Task: give the experimental result for Al2SiO5 (Pnnm, Z = 4, diffraction).
Answer: conventional cell volume 341.9 Å³

Q: What conventional cell volume has been measured for Th2Zn (I4/mcm, Z = 4, diffraction)?
A: 325.8 Å³.

Task: give the experimental result for C5H5N (Fdd2, Z = 16, 120 K, diffraction).
Answer: conventional cell volume 1649 Å³

Q: What conventional cell volume has been measured for Ca2CuB2H12O12 (P-1, 58 atoms per cell, 298 K, diffraction)?
A: 487.4 Å³.

Task: give the experimental result for Rh2MnGe (L21, Fm-3m, 16 atoms per cell, 298 K).
Answer: conventional cell volume 215.2 Å³

Task: give the experimental result for CeIrSi3 (I4mm, Z = 2).
Answer: conventional cell volume 175.6 Å³

Q: What conventional cell volume has been measured for BiIrS (P213, 12 atoms per cell, single crystal, single-crystal X-ray diffraction)?
A: 231.5 Å³.

Task: give the experimental result for ThAu2 (P6/mmm, Z = 1, diffraction).
Answer: conventional cell volume 66.76 Å³

Task: give the experimental result for C7H5ClNO (P-1, Z = 2, 296 K, diffraction).
Answer: conventional cell volume 328.4 Å³

Q: What conventional cell volume has been measured for CoZr (CsCl type, Pm-3m, 2 atoms per cell)?
A: 32.19 Å³.

Task: give the experimental result for TbP (NaCl type, Fm-3m, 8 atoms per cell).
Answer: conventional cell volume 184 Å³

Task: give the experimental result for NbN (cubic, Fm-3m, Z = 4, powder).
Answer: conventional cell volume 84.32 Å³

Task: give the experimental result for La2PdGe6 (Cmce, Z = 8, polycrystal, powder X-ray diffraction).
Answer: conventional cell volume 1537 Å³

Q: What conventional cell volume has been measured for Na3VH6O7 (R3, hexagonal axes, Z = 3, 298 K, X-ray diffraction)?
A: 488.4 Å³.

Q: What conventional cell volume has been measured for C16H12MnN2O4 (P-1, 35 atoms per cell, 293 K, diffraction)?
A: 346.3 Å³.

Q: What conventional cell volume has been measured for K3BiTe3 (P213, 28 atoms per cell, diffraction)?
A: 1115 Å³.

Task: give the experimental result for H4CN2O (P-421m, 16 atoms per cell, 293 K, diffraction).
Answer: conventional cell volume 145.8 Å³

Q: What conventional cell volume has been measured for CsSiB3O7 (Pna21, 48 atoms per cell, 293 K, diffraction)?
A: 640.9 Å³.

Task: give the experimental result for Be3Al2(SiO3)6 (beryl, P6/mcc, Z = 2, X-ray diffraction).
Answer: conventional cell volume 675.6 Å³

Q: What conventional cell volume has been measured for CdSeO3 (P21/c, 40 atoms per cell, 298 K, diffraction)?
A: 616.7 Å³.

Q: What conventional cell volume has been measured for BiPt (P63/mmc, Z = 2, 295 K, powder X-ray diffraction)?
A: 88.54 Å³.

Q: What conventional cell volume has been measured for YbAu (Pm-3m, Z = 1, diffraction)?
A: 46.04 Å³.

Q: What conventional cell volume has been measured for H13C5N3O2 (Pbcm, Z = 4, 100 K, diffraction)?
A: 781 Å³.

Q: What conventional cell volume has been measured for Sr (Fm-3m, 4 atoms per cell, diffraction)?
A: 225.3 Å³.